Calculated properties

compound; space group; case; theory; remark; mean atomic volume [Å³ per atom]; experiment
α-GaAgO2; -; -; SevenNet-l3i5 (machine-learned potential); -; 13; GaAgO2 (Pna21): volume 13.59 Å³/atom (293 K, diffraction)
Mo2CuGa5; Cmmm, no. 65; -; DFT-r2SCAN; -; 14; -
Co2HfV; P4/mmm, no. 123; -; rev-vdW-DF2; -; 14; -
FeRuB2; Imm2; -; OFR2; -; 9; -
FeVMoO7; P-1, no. 2; -; r2SCAN+U; -; 14; volume 14.30 Å³/atom (153 K, diffraction)
Bi2O5; C2/c, no. 15; without spin polarization; r2SCAN+U; -; 13; -
D03 triiron silicide; -; -; DFT-r2SCAN; -; 11; volume 11.34 Å³/atom (diffraction)
ScHfMo4; F-43m, no. 216; P = 2.5 GPa; HISS; -; 18; -
NbWTe4; P2/m; -; r2SCAN+rVV10; -; 27; -
La2Ir3Ge; R-3m, no. 166; -; PET-OMat-S (machine-learned potential); -; 19; -
Ba2Cu3AgO4; C2/m, no. 12; P = 4.5 GPa; r2SCAN+rVV10; -; 16; -
RhCu2Al3; P-3m1; -; DFT (LDA); -; 13; -
Cd2GeSe4; I-42m, no. 121; biaxial ε∥ = +2.4%, (001) plane; DFT-PBEsol; -; 28; -
BaAu2Si; I-42d, no. 122; -; DFT-r2SCAN; -; 29; -
ScZrCu2; P4mm, no. 99; -; DFT-PBEsol; -; 17; -
CaCuO2; P21/m; -; DFT-r2SCAN; -; 12; -
BaCoSeSO8; Cm; -; PET-OMat-S (machine-learned potential); -; 15; -
Y6Rh5Au; Cmmm, no. 65; -; DFT-r2SCAN; -; 20; -
Sc2TaB2; C2/c, no. 15; -; DFT-HSE06; -; 16; -
HgAs2O6; P-31m; -; DFT-r2SCAN; -; 12; volume 11.28 Å³/atom (293 K, diffraction)
Li2PdZnO4; P2/m, no. 10; -; HSEsol; -; 9; -
NdCo2In; Pmma, no. 51; -; DFT-r2SCAN; -; 19; -
MgHf3N4; Pm-3m, no. 221; -; DFT-r2SCAN; -; 11; -
SrGa6Al6O19; P63/mmc; -; DFT-r2SCAN; -; 10; -
La2TiTe; R-3m, no. 166; -; DFT-HSE06; "not the ground state; doubtful"; 34; -
Ag2LaAs2; P-3m1, no. 164; -; HSE12; -; 23; -
C18H15ClN4O2; P-1, no. 2; -; r2SCAN+rVV10; -; 10; -
Ga8BiSb7; F-43m; -; r2SCAN+rVV10; -; 29; -
B3N2As; P3m1; at 2 GPa; DFT-PBEsol; -; 8; -
SnPb2SSe2; P-3m1, no. 164; -; MS1; -; 28; -
CAl4Br6O; R3m; -; r2SCAN+D3(BJ); -; 29; -
Sr4Mg4SiGe3; Pm; -; PET-OMAD-S (machine-learned potential); -; 25; -